{"formula": "LaOBr", "sg": "No. 129", "xc": "LDA+SOC", "volume [Å^3/atom]": 20.0, "experimental value": "volume = 21.31 Å³/atom (diffraction)"}